Computed values

Crystal	Space group	Theory	Volume at 300 K [Å³/atom]	Density at 300 K [g/cm³]	Static bulk modulus [GPa]	Bulk modulus at 0 K [GPa]	Bulk modulus at 300 K [GPa]	Heat capacity at constant pressure at 300 K [J/(mol K)]	lab value
cubic magnesium phosphide (Mg3P2)	-	r²SCAN	21.91	2.04	62	60	60	111.5	volume 21.65 Å³/atom (diffraction), density 2.06 g/cm³ (cubic, anti-Mn2O3 type)
tetragonal tin monoxide (SnO)	-	r²SCAN+rVV10	17.48	6.40	33	32	29	43.6	volume 17.46 Å³/atom (diffraction), density 6.4 g/cm³ (tetragonal, PbO (red) type, X-ray), bulk modulus 35 GPa (powder, energy-dispersive X-ray diffraction under pressure), heat capacity 10.59 cal/(mol K) (298 K)
rock-salt yttrium nitride (YN)	No. 225	r²SCAN	14.82	5.77	170	166	164	42.2	volume 14.50 Å³/atom (diffraction), density 5.9 g/cm³, heat capacity 39.3 J/(mol K) (298 K)
CrB-type tantalum monoboride (TaB)	-	r²SCAN	11.31	14.07	299	294	292	37.8	volume 11.21 Å³/atom (diffraction), density 14.19 g/cm³ (orthorhombic, theoretical density), bulk modulus 302 GPa (compression measurement), heat capacity 47.34 J/(mol K) (CrB type)